Simulation summary

## Hf7SiO16 (space group P1)
r²SCAN+rVV10 results
bulk modulus: 190 GPa

## Ta3Sb (space group Pm-3n)
r2SCAN meta-GGA results
bulk modulus: 200 GPa

## NiCrGdSmSi4 (space group Pmmn)
r2SCAN meta-GGA results
bulk modulus: 111 GPa

## GeMoO4 (space group I4_1md)
r²SCAN+U results
bulk modulus: 247 GPa

## Cu2HgIn2S5 (space group Cm)
r²SCAN+rVV10 results
bulk modulus: 73 GPa

## TlB3O5 (space group C2/c)
r2SCAN meta-GGA results
bulk modulus: 69 GPa

## Mg3La2Ba (space group P4/mmm)
r2SCAN meta-GGA results
bulk modulus: 27 GPa

## skutterudite Os4LaP12
r2SCAN meta-GGA results
bulk modulus: 186 GPa
measured: bulk modulus 190 GPa (powder, high-pressure synchrotron XRD)